Calculations on Magnéli phase V5O9 with r2SCAN yield an E_f of -2.7 eV atom⁻¹. In the lab, it shows a formation enthalpy of -3380.4 kJ/mol (298 K). Calculations on a neutral V_O center in Ba2FeWO6 (R-3m) (site 18h at 0.16 0.84 0.46, O-rich) with r²SCAN+U yield an energy of formation of 5.3 eV. Calculations on Zr2ON2 (I4/mmm) with r2SCAN yield an electron effective mass for density of states calculations of 1.2 m_e, an effective DOS N_c (T = 300 K) of 3.2e+19 per cm³, an energy distance from the lowest conduction band to the next of 1.11 eV, a hole mass of 0.73 m_e, a valence-band density-of-states effective mass of 5.7 m_e and an effective density of states for holes at room temperature of 3.4e+20 per cm³. With r²SCAN with HSE06 band edges, we obtain for O vacancy in Bi2O2S (I4/mmm) (in the growth that favours it most) (remark: further charges may be stable; By its imaginary polar vibration the perfect crystal would distort at 0 K, and these numbers are for the undistorted form) a formation energy in the +2 charge state with the Fermi level at the valence band maximum of -1.89 eV and a formation energy in the 0 charge state with the Fermi level at the valence band maximum of 1.14 eV. Calculations on electrons as charge carriers in K2NiF4-type dicalcium silicate (I4/mmm) with HSE06 + SOC yield a largest ratio of power factor to scattering time at room temperature of 3.2 ×10¹⁰ W/(m K² s), a largest ratio of power factor to scattering time at 600 K of 8.9 ×10¹⁰ W/(m K² s) and a largest ratio of power factor to scattering time at 900 K of 16 ×10¹⁰ W/(m K² s). Calculations on FrEuI3 (Cmcm) with r²SCAN+rVV10 shifted to the HSE06 gap yield an optical absorption edge at 1 μm⁻¹ (direct transitions only) of 3.23 eV, a calculated absorption onset energy minus bandgap of 0.07 eV, an optical absorption edge at 10 μm⁻¹ (direct transitions only) of 6.73 eV, an absorption coefficient at 589 nm from direct transitions of 0.00 per μm and a maximum theoretical PV efficiency for a 0.5-micrometer-thick absorber (direct absorption only) of 2.6 %. With r2SCAN, we obtain for Y2IrSn4 (Amm2) a ρλ product along the least favorable axis of 47.4 ×10⁻¹⁶ Ω m². With r2SCAN, we obtain for NaGa(SeO3)2 (Pnma) a mean atomic volume of 13 Å3/atom. Experimentally, NaGa(SeO3)2 (Pnma) has a volume of 12.87 Å³/atom (173 K, diffraction). With r2SCAN, we obtain for MgPd5S (P4/mmm) a mean atomic volume of 15 Å3/atom. Calculations on a C_N center in Zn2GeSiN4 (I-4) with r²SCAN with HSE06 band edges yield a number of unpaired electrons in the +3 charge state of 0.00, a number of unpaired electrons in the +2 charge state of 1, a number of unpaired electrons in the +1 charge state of 0.00, a number of unpaired electrons in the 0 charge state of 1 and a number of unpaired electrons in the -1 charge state of 0.00. With r²SCAN+U, we obtain for Mg5CoO6 (C2/m) a single-axis rms displacement u_rms (Mg, 0 K) of 0.047 Å, a single-axis rms displacement u_rms (Co, 0 K) of 0.038 Å and a single-axis rms displacement u_rms (O, 0 K) of 0.051 Å. Calculations on hexagonal C(0001) grown on rhombohedral CaPdF6(01-12) with r²SCAN+rVV10 yield a shortest interatomic distance across the interface of 2.56 Å and an interface dipole (ID) of -2.12 eV.